DFT results

## ZrAgAl in F-43m
PET-OMAD results
rise of pressure for each kelvin at fixed volume and 300 K by a learned potential: 2.85 MPa/K

## ordered SrHf0.5Zr0.25Ti0.25O3 in P4/m
PBE results
remark: doubtful: it includes the strain energy of another functional's geometry
formation energy: -3.24 eV per atom

## CaCu2Si2 in I4/mmm
r2SCAN results
formation energy: -0.43 eV per atom

## NaInO2 in R-3m
HSE06 results
theoretical band gap: 3.59 eV
experimental value: band gap 3.9 eV (powder)

## K2GeBr6 in Fm-3m
r²SCAN+rVV10 results
shear modulus: 9 GPa
Young's modulus: 24 GPa

## BaMg2Sb2 in P-3m1, on the lattice of BaMg2Bi2
PBEsol results
theoretical smallest direct gap: 1.377 eV

## CsHg2I5 in P321
r²SCAN+rVV10 results
volume: 42.7 Å³ per atom

## SiHCl3 in P63
r²SCAN+rVV10 results
formation energy: -1.13 eV per atom

## K2NiF5 in P4/mmm, double counting: following, kelvin: 600
PBEsol+DMFT at 600 K results
magnetic ions' share of the states at the poorer edge of the gap by DMFT, taken as 0 if there is no gap or a wide band sets it: 50 %

## LiCuO2 in C2/m
PBEsol results
shortest distance from Cu to another atom: 1.830 Å

## Nb4NiSi in P4/mcc
r2SCAN results
bulk modulus: 200 GPa

## Ag(VO)2(PO4)2 in P21/c
r²SCAN+U results
formation energy: -2.24 eV per atom

## SrRu2Si2 in I4/mmm
linear response in PBEsol results
electron-phonon coupling λ: 0.23

## MnBi2Se2Te2 in R3m, 2D sheet, thickness of 2 layers
PBE+D3(BJ) results
cleavage energy: 0.46 J/m²

## AuBe5-type ZrNi5 in F-43m
PBEsol results
formation energy: -0.34 eV per atom
experimental value: formation enthalpy -209.9 kJ/mol (powder, calorimetry)

## LaRhAl4Si2 in P4/mmm
r2SCAN results
volume: 18.1 Å³ per atom

## ordered Cd0.5Zn0.5S0.5Se0.5 in R3m
PBEsol results
remark: without LO-TO splitting
highest zone-center phonon frequency: 277 cm⁻¹

## K3Co2F7 in I4/mmm
r²SCAN+U results
largest atomic moment: 2.62 μB
magnetisation: 0.00 T
lead of parallel spins over the best other order: -42 meV per magnetic atom

## Zn3FeTe4 in P-43m
PBE results
largest atomic moment: 3.13 μB
magnetisation: 0.00 T
size of the spin polarisation at Fermi level: 0.0 %
lead of parallel spins over the best other order: -22 meV per magnetic atom

## TiO2 in Fd-3m, biaxially strained by +1.2% in the (001) plane
PBEsol results
static dielectric constant: 7.2
experimental value: unstrained TiO2 (phase not stated): static permittivity 96 (ceramic)

## YFe2AsF4 in C2
r²SCAN+U results
density: 4.17 g/cm³

## LiRh3 in Imm2
r2SCAN results
density: 9.91 g/cm³
energy above competing phases: -35 meV/atom
cohesive energy: 4.61 eV/atom
states at Fermi level: 0.80 per eV per atom

## YAg2In in Fm-3m
PBE results
formation energy: -0.39 eV per atom

## Si2GeSn in P-4m2, +2% biaxial strain in the (001) plane
PBEsol results
elastic constant C44: 53.88 GPa
energy relative to the unstrained cell: 6.890 meV/atom
mean in-plane stress, positive in tension: 2.213 GPa
Poisson's ratio (Hill average): 0.219
longitudinal speed of sound in a polycrystal: 5.324 km/s
transverse speed of sound in a polycrystal: 3.192 km/s

## SrZrSe3 in Pnma
r2SCAN results
density: 5.26 g/cm³
energy above competing phases: 12 meV/atom
cohesive energy: 4.90 eV/atom

## RbI in Pm-3m, on the lattice of CsI
SCAN results
hole mass (harmonic mean over directions): 1.099 m_e

## Cr3Ge in Pm-3n
PBEsol results
volume: 11.6 Å³ per atom

## Rh2Se3 in R-3c, at 1.5 GPa
PBE results
theoretical band gap: 0.00 eV

## Y2C in R-3m, +3% strain along [0001], no Poisson relaxation
PET-OMat-S (machine-learned potential) results
lowest optical phonon at the zone centre (negative if imaginary): 130.0 cm⁻¹

## D022 TiAl3 in I4/mmm
r2SCAN results
resistivity from phonons at 300 K (in the basal plane): 9.252 μΩ cm
resistivity from phonons at 300 K (along c): 10.10 μΩ cm
electron-phonon coupling constant λ: 0.169
electrons' mean free path at 300 K: 16.02 nm
experimental value: TiAl3 (I4/mmm): resistivity 20 μΩ cm (film, approximate value)

## Rb2PdC2 in P-3m1
PBEsol results
remark: without LO-TO splitting
highest zone-center phonon frequency: 1823 cm⁻¹
experimental value: highest zone-centre phonon 1842 cm⁻¹ (powder, Raman)

## ZrPtGe in F-43m, at 6 GPa
PET-OMAD-S (machine-learned potential) results
volume: 18.5 Å³ per atom
experimental value: ZrPtGe (Pnma) at ambient pressure: volume 16.91 Å³/atom (295 K, diffraction)